DFT results

WC run on HfAgZn₂ (Fm3̄m) finished: lowest optical phonon at the zone centre (negative if imaginary) = 113.4 cm⁻¹, reflectance at 589 nm = 47.73 %, refractive index at 589 nm = 2.798, extinction coefficient at 589 nm = 2.644, refractive index at 193 nm = 1.563, extinction coefficient at 193 nm = 2.336
r²SCAN with HSE06 band edges run on ZnS(001) contacted by K (remark: this method failed a lab check: a barrier's change between two contacts on one III–V crystal; this method failed a lab check: a barrier's change between two nitrides or other such compounds on Si or Ge) finished: electron barrier = 0.172 eV, hole barrier = 3.19 eV
vdW-DF2 run on cattierite (CoS₂) finished: volume = 15.8 Å³ per atom; vs lab value: volume 14.16 Å³/atom (295 K, diffraction)
r²SCAN+rVV10 run on K₂ZrTeS₂ (Cmcm) finished: quadrupole coupling size (S) = 1.00 MHz, highest NQR line (S) = 0.505 MHz
r²SCAN+rVV10 run on Rb₃P₂Cl₉ (P3̄m1) finished: volume = 26.5 Å³ per atom
PET-MAD-S 1.6 (machine-learned potential) run on Li₃BiS₄ (I4̄2m) finished: volume = 22.5 Å³ per atom
EAM (force field) run on Pt2AuCu (P4/mmm), on the lattice of Ni2AuCu finished: lowest optical phonon at the zone centre (negative if imaginary) = 113.6 cm⁻¹
HSE06 run on CsLiReCl₆ (P312) finished: calculated band gap = 3.13 eV
r²SCAN+rVV10 run on CuP₄Se₃I (Cmce) finished: volume = 25.8 Å³ per atom
r²SCAN run on CaRuO₃ (R3̄) finished: mean Bader charge (Ca) = 1.59 e, mean Bader charge (Ru) = 1.83 e, mean Bader charge (O) = -1.14 e
r²SCAN run on KInP₂O₇ (P2₁/c) (remark: without LO-TO splitting) finished: highest zone-center phonon = 1246 cm⁻¹
r²SCAN run on BaPdZnGe2 (I-4m2) finished: volume = 21.3 Å³ per atom
r²SCAN with HSE06's shift run on amorphous In–Sn–Hf–O (24.7 at.% In, 8.6 at.% Sn, 4.1 at.% Hf and 62.5 at.% O) (remark: a learned potential made the glass) finished: refractive index at 633 nm = 2.098
HSE06 run on Ag₂Pd(NO₂)₄(010) surface (P2₁/c), top layer Ag, then O (out of NO₂), O, NO (out of NO₂), N, O and Pd, from the bulk band edges finished: surface electron affinity = 2.36 eV
r²SCAN run on Y₂Pt₄Ga₃Ge (P4̄m2) finished: states at the Fermi level = 0.29 per eV per atom
r²SCAN+rVV10 run on cubic RuAl(100)/orthorhombic Rb₂P₃(111) finished: shortest distance across = 2.23 Å, interface dipole = 2.74 eV
r²SCAN run on La₃BiO₄Cl₄ (Amm2) finished: energy above hull = 6 meV/atom, cohesive energy = 5.55 eV/atom, density = 5.90 g/cm³, formation energy with spin-orbit coupling = -2.955 eV/atom
r²SCAN run on CoNi3 (Imm2) finished: log moment slope with log volume = 0.59
r²SCAN run on Pb₃Al₂F₁₂ (P2₁/c) finished: distance to the next valence band = 0.00 eV
r²SCAN run on SrNi₄In (F4̄3m) finished: electrons per atom (filled shells, Ni 3d) = 8.9, band centre from the Fermi level (filled shells, Ni 3d) = -1.54 eV, electrons per atom (filled shells, In 5s) = 1.4, band centre from the Fermi level (filled shells, In 5s) = -5.86 eV, electrons per atom (filled shells, In 5p) = 2.4, band centre from the Fermi level (filled shells, In 5p) = -3.10 eV
r²SCAN+rVV10 run on K₅AsS₄Cl₂ (Amm2) finished: formation energy = -1.41 eV per atom
r²SCAN run on Li2VO2(PO4) (Pna21) finished: bulk over shear modulus = 1.55, longitudinal sound speed = 6.39 km/s, transverse sound speed = 3.77 km/s, mean sound speed = 4.17 km/s, Debye temperature = 574 K, minimum lattice thermal conductivity = 1.7 W/(m K)
r²SCAN+rVV10 run on KScP2Se7 (C2) finished: electron density of states mass = 1.1 m_e, effective density of conduction states at 300 K = 3e+19 per cm³, distance to the next conduction band = 0.40 eV, hole mass = 1.2 m_e, hole density of states mass = 2.7 m_e, effective density of valence states at 300 K = 1.1e+20 per cm³
r²SCAN run on NaPb₂AlF₈ (P1̄) finished: energy above hull = 64 meV/atom, cohesive energy = 4.48 eV/atom, density = 5.53 g/cm³, formation energy with spin-orbit coupling = -2.970 eV/atom